{"formula": "monoclinic Al2 Ca4 O11 Si2", "sg": "C2", "xc": "DFT (r2SCAN)", "density ρ [g/cm³]": 3.62, "E_compound − E_competing phases [meV/atom]": 34, "cohesive energy (E_coh) [eV per atom]": 6.24}
{"formula": "orthorhombic Ag2 In1", "sg": "Pnma", "case": "(010) face, d_slab = 8.4 Å", "xc": "r2SCAN+D4", "surface energy [J/m^2]": 1.0}
{"formula": "HgAlSe2", "sg": "I4/mcm", "xc": "r2SCAN+rVV10", "N(EF) with SOC [per eV per atom]": 0.30}
{"formula": "C5H4O4N2", "sg": "P21", "xc": "r2SCAN+rVV10", "closest H–O contact distance [Å]": 1.00, "closest C–H contact distance [Å]": 1.08, "closest O–N contact distance [Å]": 1.23, "closest C–N contact distance [Å]": 1.29, "closest C–O contact distance [Å]": 1.35}
{"formula": "monoclinic Ca1 S8 V4", "sg": "Cm", "xc": "DFT (r2SCAN)", "density ρ [g/cm³]": 3.10, "E_compound − E_competing phases [meV/atom]": 28, "cohesive energy (E_coh) [eV per atom]": 4.73}
{"formula": "rhombohedral Au2 Ba2 Zn15", "sg": "R-3m", "xc": "DFT (r2SCAN)", "shortest Zn–Zn bond length [Å]": 2.62, "closest Au–Zn contact distance [Å]": 2.80, "closest Ba–Au contact distance [Å]": 3.19}
{"formula": "PuBr3-type NdBr3", "xc": "r2SCAN+rVV10", "enthalpy of formation [eV per atom]": -2.2, "lab value": "formation enthalpy -873.4 kJ/mol, or -2.263 eV/atom (powder, 298.15 K, solution calorimetry in HCl)"}
{"formula": "MnPbAl2", "sg": "I4/mmm", "xc": "LAK", "computed bandgap [eV]": 0.0}
{"formula": "orthorhombic N6 Sr1", "sg": "Fddd", "xc": "DFT (r2SCAN)", "√⟨u_a²⟩ of Sr at 298 K [Å]": 0.095, "√⟨u_b²⟩ of Sr at 298 K [Å]": 0.095, "u_rms of Sr along c at 298 K [Å]": 0.116, "√⟨u_a²⟩ of N at 298 K [Å]": 0.117, "√⟨u_b²⟩ of N at 298 K [Å]": 0.127, "u_rms of N along c at 298 K [Å]": 0.151}
{"formula": "orthorhombic Ba1 P1 Rh1 Sr1", "sg": "Amm2", "xc": "r2SCAN+rVV10", "shear modulus [GPa]": 19.1, "Young's modulus [GPa]": 51.0, "Poisson's ratio": 0.34, "density ρ [g/cm³]": 5.62, "bulk modulus [GPa]": 51.6, "universal anisotropic index": 1.0}
{"formula": "YHf2B6", "sg": "P6/mmm", "xc": "DFT (r2SCAN)", "resistivity–mean free path product along the worst axis [×10⁻¹⁶ Ω m²]": 17.5}
{"formula": "cubic Ag1 F6 Fr2 Ga1", "sg": "Fm-3m", "case": "biaxially strained by +0.75% in the (111) plane", "xc": "DFT (PBEsol)", "lowest q = 0 optical phonon frequency ν_opt (minus sign if imaginary) [cm-1]": 56.74}
{"formula": "RbTaSCl4", "sg": "C2", "case": "+2% biaxial strain in the (010) plane", "xc": "DFT (PBEsol)", "volume [Å³/atom]": 28}
{"formula": "cubic LaSb (100) on top of cubic YRh2 (100)", "xc": "r2SCAN+rVV10", "work of separation [J/m^2]": 2.08, "minimum distance across the interface d_min [Å]": 2.54, "work function of LaSb minus that of YRh2 [eV]": -0.36}
{"formula": "monoclinic O8 Sb1 Sr1 V2", "sg": "C2/m", "xc": "r2SCAN+U", "volume [Å³/atom]": 15}
{"formula": "WC-type MoP", "xc": "DFT (r2SCAN)", "mean discharge potential against lithium with a lower cut-off of 0.05 V [V]": 0.59, "lithium storage capacity with a lower cutoff voltage of 0.05 V [mAh/g]": 633, "volumetric change when discharged against lithium to a 0.05 V cut-off [%]": 157}
{"formula": "monoclinic Mg1 Pd2 Zn2 Zr2", "sg": "C2/m", "xc": "DFT (r2SCAN)", "EFG Vzz (Zn) [×10²¹ V/m²]": 1.68, "Zn-site field-gradient asymmetry parameter": 0.38, "magnitude of CQ(Zn) [MHz]": 4.96, "maximum zinc nuclear quadrupole resonance (NQR) frequency [MHz]": 1.45}
{"formula": "triclinic Al1 Cu2 In1 S3 Se1", "sg": "P1", "xc": "DFT (r2SCAN)", "phonon cut-off frequency ν_max [cm-1]": 447, "highest LO phonon frequency at Γ [cm-1]": 447, "mean phonon frequency [cm-1]": 205, "first-moment Debye temperature [K]": 393, "largest phonon band gap [cm-1]": 43, "zero-point vibrational energy [meV/atom]": 38.1}
{"formula": "tetragonal Co1 In1 La2 Y1", "sg": "P4/mmm", "xc": "DFT (r2SCAN)", "density of states at the Fermi level [per eV per atom]": 0.87}
{"formula": "orthorhombic C1 Ca1 O3", "sg": "P212121", "xc": "hybrid DFT (HSE06)", "computed smallest valence-to-conduction band separation at the same k-point [eV]": 7.85}
{"formula": "KYSTe", "sg": "R3m", "xc": "PET-MAD-S 1.6 (machine-learned potential)", "remark": "without LO-TO splitting", "highest-frequency Γ mode without LO–TO splitting [cm-1]": 244}
{"formula": "tetragonal Au1 Ca1 F4", "sg": "I4/mcm", "xc": "hybrid DFT (HSE06)", "electronic part of the relative permittivity (εel)": 2.65, "index of refraction": 1.63, "optical anisotropy Δn": 0.086, "normal-incidence reflectance below the band gap": 0.057, "electronic contribution to the polarizability [Å³ per formula unit]": 7.16}
{"formula": "In2AlGaN3Sb", "sg": "Cm", "xc": "hybrid DFT (HSE06)", "volume [Å³/atom]": 18}
{"formula": "rhombohedral As3 B5 P1 Sb1", "sg": "R3m", "case": "biaxially strained by -0.5% in the (0001) plane", "xc": "hybrid DFT (HSE06)", "computed minimum direct energy gap [eV]": 2.348}